crystal; symmetry; system; theory; remark; result; expt.
L12 LaPd3; -; -; LDA (VWN); -; density of states within about 0.4 eV of the Fermi energy 0.313 states/eV per atom; -
Ni7Al2Ge2; P-6m2; -; PBE; -; density of states within about 0.4 eV of the Fermi energy 0.560 states/eV per atom; -
tungsten hafnium sulfide (WHfS4); P-6m2; -; LDA; doubtful; density of states within about 0.4 eV of the Fermi energy 0.169 states/eV per atom; -
CsCl-type RuAl; -; -; PBEsol; -; "density of states within about 0.4 eV of the Fermi energy 0.733 states/eV per atom; polycrystalline shear modulus in the Voigt-Reuss-Hill approximation 116.2 GPa; Hill-averaged Young's modulus 296.6 GPa; elastic constant C11 342.6 GPa; elastic constant C12 159.9 GPa; elastic constant C44 136.6 GPa"; shear modulus 106 GPa (polycrystal, experimental column of Table 8), Young's modulus 267 GPa
ScAl2As3; P-6m2; Pb substituting for Al, 12.5% Pb; optB88-vdW; -; density of states within about 0.4 eV of the Fermi energy 0.340 states/eV per atom; -
In2CTe; R3m; -; PBE; -; density of states within about 0.4 eV of the Fermi energy 0.037 states/eV per atom; -
barium strontium niobium oxide (BaSr2Nb3O9); P-3m1; -; LDA; -; density of states within about 0.4 eV of the Fermi energy 0.245 states/eV per atom; -
Cu-Al compound Cu4Al3; R-3m; germanium substituting for aluminum (next to 9 Al and 3 Cu), doped with 16.7% germanium; PBE; -; density of states within about 0.4 eV of the Fermi energy 0.317 states/eV per atom; -
Fe-Co-Ni compound Fe8Co7Ni; P4/mmm; -; PBEsol; -; "density of states within about 0.4 eV of the Fermi energy 0.762 states/eV per atom; DOS spin polarization near EF -59.91 %; maximum spin magnetic moment on a single atom 2.842 Bohr magnetons"; -
LiAg; R-3m; -; PBEsol; -; "density of states within about 0.4 eV of the Fermi energy 0.280 states/eV per atom; polycrystalline shear modulus in the Voigt-Reuss-Hill approximation 12.82 GPa; Hill-averaged Young's modulus 35.41 GPa; elastic constant C11 86.77 GPa; elastic constant C12 37.91 GPa; elastic constant C13 24.62 GPa"; -
HfZrN2; P4/mmm; -; PBEsol; -; "density of states within about 0.4 eV of the Fermi energy 0.315 states/eV per atom; polycrystalline shear modulus in the Voigt-Reuss-Hill approximation 164.0 GPa; Hill-averaged Young's modulus 411.6 GPa; highest Gamma-point phonon wavenumber of the calculated cell 521.2 cm-1; ZrN–HfN mixing energy (Fm-3m endmembers as reference) 1.197 meV/atom; Poisson's ratio (Voigt–Reuss–Hill average) 0.255"; -
MgVPCl; P4/mmm; -; PBE; doubtful; density of states within about 0.4 eV of the Fermi energy 0.676 states/eV per atom; -
La-Ag compound LaAg; R-3m; -; PBEsol; -; density of states within about 0.4 eV of the Fermi energy 1.085 states/eV per atom; -
rock-salt InN; -; -; PBEsol+SOC; -; density of states within about 0.4 eV of the Fermi energy 0.031 states/eV per atom; -
Ge5C; P3m1; neutral hydrogen interstitial, calculated in a cell of 24 atoms; r2SCAN; -; density of states within about 0.4 eV of the Fermi energy 0.141 states/eV per atom; -
InGaPSb; P3m1; lead substituting for indium, substitution level 1/9; LDA; -; density of states within about 0.4 eV of the Fermi energy 0.210 states/eV per atom; -
Sc4Se3N; Pm-3m; -; r2SCAN; -; density of states within about 0.4 eV of the Fermi energy 0.425 states/eV per atom; -
TiZr3SSe7; P3m1; -; PBE; -; density of states within about 0.4 eV of the Fermi energy 0.211 states/eV per atom; -
PdPt3Ge2Si2; Pm; -; PBEsol; -; "density of states within about 0.4 eV of the Fermi energy 0.260 states/eV per atom; Pd2GeSi–Pt2GeSi mixing energy (Pmn21 endmembers as reference) -10.51 meV/atom"; -
rock-salt NbC; Fm-3m; -; WC; -; density of states within about 0.4 eV of the Fermi energy 0.359 states/eV per atom; -
pyrite-type PtBi2; Pa-3; -; LDA; doubtful; density of states within about 0.4 eV of the Fermi energy 0.367 states/eV per atom; -
tantalum niobium carbide (TaNbC2); P4/nmm; 2/2 superlattice; r2SCAN; -; density of states within about 0.4 eV of the Fermi energy 0.333 states/eV per atom; -
NbMoSSe3; P3m1; arsenic substituting for sulfur, substitution level 1/4; r2SCAN; -; density of states within about 0.4 eV of the Fermi energy 0.340 states/eV per atom; -
Ta-Al compound TaAl5; P6_322; -; LDA (VWN); -; density of states within about 0.4 eV of the Fermi energy 0.534 states/eV per atom; -
Li-Zn compound LiZn; Pmma; -; PW91; -; density of states within about 0.4 eV of the Fermi energy 0.320 states/eV per atom; -
Ru-Al compound Ru2Al3; I4/mmm; -; LAK; -; density of states within about 0.4 eV of the Fermi energy 0.261 states/eV per atom; -
WHfS2Te2; P-6m2; Bi substituting for Te, 1 in 8; r2SCAN+rVV10; -; density of states within about 0.4 eV of the Fermi energy 0.362 states/eV per atom; -
Cu; Fm-3m; -; PBEsol; -; "density of states within about 0.4 eV of the Fermi energy 0.317 states/eV per atom; polycrystalline shear modulus in the Voigt-Reuss-Hill approximation 59.00 GPa; Hill-averaged Young's modulus 158.2 GPa; elastic constant C11 205.3 GPa; elastic constant C12 144.8 GPa; elastic constant C44 92.14 GPa"; shear modulus 48 GPa (polycrystal, 293 K), Young's modulus 117 GPa (bulk material), C11 168.4 GPa (single crystal, 300 K), C12 119.9 GPa (fcc, single crystal, 298 K, adiabatic), C44 75.4 GPa (fcc)
hcp Al; P63/mmc; -; PBEsol; doubtful; density of states within about 0.4 eV of the Fermi energy 0.481 states/eV per atom; -
vanadium titanium silicide (VTi3Si8); Pmm2; -; LDA; -; density of states within about 0.4 eV of the Fermi energy 0.383 states/eV per atom; -
D019 Mg3Cd; -; -; r2SCAN; doubtful: the k-mesh, or the interpolation on it, may be too coarse; density of states within about 0.4 eV of the Fermi energy 0.287 states/eV per atom; -
SbNbCS; Imm2; -; PBEsol; -; density of states within about 0.4 eV of the Fermi energy 0.337 states/eV per atom; -